LaMgAs₂ in P4/nmm, #129, nonmagnetic calculation by r2SCAN => mean atomic volume 24 Å3/atom
ScAlN2 in P3m1 by PBEsol => mean atomic volume 12 Å3/atom
KTlCl₄ in I4₁/a, #88 by optB86b-vdW => mean atomic volume 30 Å3/atom; vs measured: volume = 30.33 Å³/atom (diffraction)
Pd₃Pt₅ in Cmcm, #63, nonmagnetic calculation by r2SCAN => mean atomic volume 15 Å3/atom